DFT results

Within DFT (LDA), r-BN (R3m) is found to have a calculated E_g (direct) of 4.579 eV. Experiment gives BN (hexagonal (h-BN), P63/mmc) a smallest direct gap of 6.45 eV (film, doped, 300 K, photocurrent excitation spectroscopy).
MgSbTe2Br (C2/m) was studied in DFT (r2SCAN), where its calculated E_g (direct) equals 1.633 eV.
CsKSe (C2/m) (lattice fixed to that of CsTlSe) was studied in hybrid DFT (HSE06), where its calculated E_g (direct) equals 2.245 eV.
Within DFT (LDA), Na3AsS4 (Pmn21) (lattice fixed to that of Ag3AsS4) is found to have a calculated E_g (direct) of 1.675 eV.
Sn3S5Se (P31m) ((0001) biaxial strain, ε_∥ = +1.5%, ε_⊥ = 0) was studied in rVV10, where its calculated E_g (direct) equals 0.741 eV.
The (010) surface plane of Ge5S2Se2Te (Cm) (film thickness 7.8 Å) was studied in HISS+SOC, where its calculated E_g (direct) equals 1.565 eV.
InGa5Te3Se3 (Cm) ((001) biaxial strain, ε_∥ = +1%, ε_⊥ = 0) was studied in M06-SX, where its calculated E_g (direct) equals 1.754 eV.
Ti5Pt3Ni2Ge5 (C2) was studied in GW (G0W0 from r²SCAN), where its calculated E_g (direct) equals 1.254 eV.
Within GW (G0W0 from HSE06), BeCN2 (I-4m2) (at 5 GPa) is found to have a calculated E_g (direct) of 6.829 eV.
B3N2As (I-4m2) (uniaxially strained by -3.6% along [001], zero transverse strain) was studied in hybrid DFT (HSE06), where its calculated E_g (direct) equals 1.996 eV.
Within vdW-DF3-opt2, Ca2Pb3O8 (C2/m) is found to have a calculated E_g (direct) of 1.323 eV.
Within r²SCAN+D3(BJ), CSe2 (Cmce) is found to have a calculated E_g (direct) of 2.347 eV.
LaYTa2O8 (P2) (+3.6% shear, axes [010] and [001]) was studied in hybrid DFT (HSE06), where its calculated E_g (direct) equals 5.816 eV, its energy difference ΔE with respect to the unstrained lattice equals 3.208 meV per atom and its shear stress τ equals 2.200 GPa.
Cu2SiSeTe2 (Cmc21) was studied in hybrid DFT (HSE06), where its calculated E_g (direct) equals 1.215 eV.
chalcopyrite ZnSiSb2 was studied in HISS, where its calculated E_g (direct) equals 1.656 eV.
Within hybrid DFT (HSE06), Au2SeCl2 (P-1) is found to have a calculated E_g (direct) of 1.309 eV and a harmonic mean of the directional hole effective masses of 0.563 mₑ.
NaBiSSe (R3m) was studied in DSH, where its calculated E_g (direct) equals 2.229 eV.
Within M11, Ge2N2O (Cmc21) is found to have a calculated E_g (direct) of 10.03 eV.
Within PBEsol+SOC, rock-salt MgTe (at 1 GPa) is found to have a calculated E_g (direct) of 1.951 eV. Experiment gives MgTe (F-43m) at ambient pressure a band gap of 3.67 eV (2 K).
Within DFT (PBEsol), PbHg2ZnTe4 (P-4m2) is found to have a calculated E_g (direct) of 0.571 eV.
ordered Sr0.2Ca0.8O (C2/m) was studied in HISS, where its calculated E_g (direct) equals 6.338 eV.
Within hybrid DFT (HSE06), In3BN4 (P-43m) is found to have a calculated E_g (direct) of 1.398 eV, a VRH shear modulus G of 88.79 GPa, a Hill-averaged Young's modulus of 229.2 GPa, a single-crystal elastic constant C11 of 264.4 GPa, a single-crystal elastic constant C12 of 141.9 GPa and a single-crystal elastic constant C44 of 113.9 GPa.
Within hybrid DFT (HSE06), Rb2InBiI6 (R-3) (biaxial ε_∥ = -3.6%, (11-20) plane) is found to have a calculated E_g (direct) of 0.993 eV.
ordered SnS1.5Se0.5 (C2/m) was studied in vdW-DF-C09, where its calculated E_g (direct) equals 0.810 eV.
OsO2F4 (P61) was studied in DD-RSH-CAM, where its calculated E_g (direct) equals 6.067 eV.
ordered ZnSe0.5Te0.5 (I-42d) was studied in hybrid DFT (HSE06), where its calculated E_g (direct) equals 2.212 eV and its harmonic mean of the directional hole effective masses equals 0.328 mₑ. Experimentally, ZnSe0.5Te0.5 (alloy, F-43m) has a band gap of 2.3 eV.
MgGeO3 (Cmcm) (on the lattice of MgSiO3) was studied in DD-r²SCANH, where its calculated E_g (direct) equals 7.867 eV. In the lab, unstrained MgGeO3 (Pbca) shows an optical gap of 5.68 eV (polycrystal, 295 K, diffuse reflectance).
MgCdHg2Se4 (I-42m) (-1.6% [100] uniaxial strain) was studied in PBEsol+D3(BJ) (remark: doubtful: the gap is so narrow that the bands may be crossed or inverted), where its calculated E_g (direct) equals 0.115 eV.
Within HISS+SOC, the (001) surface plane of SrAg2GeS4 (I222) (film thickness 7.6 Å) is found to have a calculated E_g (direct) of 3.101 eV.
Within r²SCAN50, Sr4SbTe2Cl (I4/mmm) (biaxial ε_∥ = -2.4%, (100) plane) is found to have a calculated E_g (direct) of 3.566 eV.
Within hybrid DFT (HSE06), Li2Al2SSe3 (C2) is found to have a calculated E_g (direct) of 4.056 eV.
LiBiOSe (P4/nmm) was studied in HSE06+D3(BJ), where its calculated E_g (direct) equals 2.182 eV and its harmonic mean of the directional hole effective masses equals 0.688 mₑ.